Simulation summary

crystal  symmetry  case  method  result  measured
chalcopyrite AgGaS2  I-42d  -  TPSSh  theoretical minimum vertical band gap 1.949 eV  band gap 2.73 eV (direct)
CaRhO6Br  P312  -  LAK  theoretical minimum vertical band gap 1.285 eV  -
Rb3RhH6 (110) surface  Fm-3m  9.1 Å film  HISS  theoretical minimum vertical band gap 3.618 eV  -
ordered HgBeS0.5Se1.5  P3m1  on the lattice of Cd2Be2SSe3  evGW@r2SCAN  theoretical minimum vertical band gap 1.001 eV  -
C8H6N2O2S4  P-1  -  r2SCAN+D3(BJ)  theoretical minimum vertical band gap 1.363 eV  -
β-Ga2Se3  -  +2% uniaxial strain along [001]  LDA  theoretical minimum vertical band gap 0.966 eV  unstrained Ga2Se3 (β, Cc): band gap 1.98 eV (300 K, electrical)
In2BNP2  Cm  -2.25% uniaxial strain along [001], other dimensions held  HISS  theoretical minimum vertical band gap 1.290 eV; energy relative to the unstrained structure 5.417 meV/atom; uniaxial stress σ (positive in tension) -4.698 GPa  -
InGaSSe2  Cc  -1.5% biaxial strain in the (010) plane, other dimensions held  HISS  theoretical minimum vertical band gap 2.546 eV  -
ordered K0.5Na0.5CuTe  P-3m1  -  HSE06  theoretical minimum vertical band gap 1.658 eV  -
CdAl2O4  Pnma  -  HSE06  theoretical minimum vertical band gap 4.447 eV  -
CuInSnTe3Se  P1  -  DD-r2SCANH  theoretical minimum vertical band gap 0.990 eV  -
PbTe  P6_3/mmc  +0.8% uniaxial strain along [11-20]  PBEsol0  theoretical minimum vertical band gap 0.876 eV; energy relative to the unstrained structure 0.266 meV/atom; uniaxial stress σ (positive in tension) 0.313 GPa  unstrained PbTe (rocksalt, Fm-3m): smallest direct gap 0.32 eV (300 K, direct)
ordered Mg0.75Cd0.25Te  P-4m2  -  PBE0-1/3  theoretical minimum vertical band gap 3.915 eV  Mg0.75Cd0.25Te (alloy, F-43m): band gap 2.8 eV (film)
LaNb2O6  C2/m  (010) surface, 8.1 Å film  HSE06  theoretical minimum vertical band gap 1.472 eV  -
orthorhombic CsPbBr3  Pnma  -  LAK  theoretical minimum vertical band gap 3.546 eV  -
YGaI2Cl2  P-1  -1% biaxial strain in the (001) plane  HSE06  theoretical minimum vertical band gap 2.459 eV; hole effective mass mh* harmonically averaged over directions 0.744 m_0  -